When chalcopyrite copper gallium sulfide is calculated with PBEsol, the mean atomic volume is 18.3 Å³/atom. Experiment gives it a volume of 18.75 Å³/atom (diffraction).
When tetragonal Rb₂Na₂SeS in P4mm, No. 99 is calculated with r2SCAN+rVV10, the electric field gradient V_zz at Na is -0.29 ×10²¹ V/m², the asymmetry parameter of the electric field gradient at Na is 0.54, the magnitude of the Na quadrupole coupling constant is 0.737 MHz, the maximum sodium nuclear quadrupole resonance (NQR) frequency is 0.386 MHz, the electric field gradient V_zz at Se is 2.55 ×10²¹ V/m² and the asymmetry parameter of the electric field gradient at Se is 0.00.
We ran r2SCAN+rVV10 on orthorhombic Cs₂VSe₃ in Cmcm, No. 63 and found that its net magnetization is 0.17 μB per atom.
We ran HSE06 on monoclinic Rb₃TiCl₆ in C2/c, No. 15 and found that its high-frequency dielectric constant is 2.71, its refractive index is 1.64, its birefringence magnitude is 0.014, its sub-bandgap reflectance is 0.059 and its electronic polarizability volume is 25.0 Å³ per formula unit.
When hexagonal SrHg₂ in P6/mmm, No. 191 is calculated with r2SCAN, the ε_1 at 633 nm is -9.3 and the imaginary relative permittivity (2nk) at 633 nm is 14.
When hexagonal Fe₃Sn is calculated with PBEsol+SOC, the net magnetization is 1.75 μB per atom. In the lab, Fe3Sn (P63/mmc) shows a net moment of 1.7 μB/atom (at 2 K, by SQUID magnetometry, on a single crystal).
When Ba2MnTiO5 in Ima2 is calculated with r2SCAN+U, the mean atomic volume is 14.7 Å³/atom.
When monoclinic MgMnP₂O₇ in C2, No. 5 (at 300 K) is calculated with r2SCAN+U, the cubic force at classical thermal amplitudes (% of harmonic) is 13.
When trigonal Ti₃SeTe₅ in P3m1, No. 156 is calculated with mBEEF (remark: doubtful: it includes the strain energy of another functional's geometry), the formation enthalpy is -0.80 eV/atom.
When triclinic GaPOS₃ in P1, No. 1 is calculated with HSE06 (remark: doubtful), the electron effective mass is 0.77 m_e.
We ran r2SCAN on Nb3V8In in P3m1 and found that its Drude plasma energy ħΩ_p is 2.43 eV, its √⟨v_F²⟩ is 1.89 ×10⁵ m/s, its electrical resistivity times electron MFP is 17.2 ×10⁻¹⁶ Ω m², its lowest free-carrier plasma energy is 1.66 eV, its maximum plasma energy ħω_p is 2.74 eV and its resistivity–mean free path product along the best axis is 14.0 ×10⁻¹⁶ Ω m².
We ran r2SCAN+U shifted to the HSE06 gap on tetragonal Rb₂KV₂F₇ in I4/mmm, No. 139 and found that its refractive index n (λ → ∞) is 1.50, its high-frequency dielectric constant is 2.25, its refractive index at a wavelength of 589 nm is 1.51, its birefringence in the long-wavelength limit is 0.002, its optical anisotropy Δn (589 nm) is 0.002 and its Abbe number (ν_d) is 70.
We ran r2SCAN on orthorhombic YPtSn in Pnma, No. 62 and found that its rigidity modulus is 46.3 GPa, its elastic modulus is 123 GPa, its Poisson's ratio ν is 0.33, its ρ_calc is 10.2 g cm⁻³, its B is 117 GPa and its A^U is 0.41.
We ran HSE06+SOC on hole carriers in rhombohedral Ge₄TeSe₃ in R3m, No. 160 and found that its maximum PF/τ at room temperature is 10 ×10¹⁰ W/(m K² s), its maximum PF/τ at 600 K is 32 ×10¹⁰ W/(m K² s) and its maximum PF/τ at 900 K is 54 ×10¹⁰ W/(m K² s).
We ran r2SCAN with HSE06 band edges on N on O's site in Ba2LaBiO6 in C2/m (site 8j at 0.04 0.26 0.31) and found that its (3+/2+) level relative to the valence band maximum is 0.82 eV, its (3+/2+) level's depth below the conduction band minimum is 2.68 eV, its (0/-) level relative to the valence band maximum is 2.05 eV and its (0/-) level's depth below the conduction band minimum is 1.45 eV.
When monoclinic OsO₂F₃ in Pc, No. 7 is calculated with r2SCAN+rVV10, the elastic stiffness constant C11 is 38.0 GPa, the elastic stiffness constant C12 is 8.8 GPa, the elastic stiffness constant C13 is 18.4 GPa, the elastic stiffness constant C22 is 42.2 GPa, the elastic stiffness constant C23 is 18.2 GPa and the elastic stiffness constant C33 is 38.7 GPa.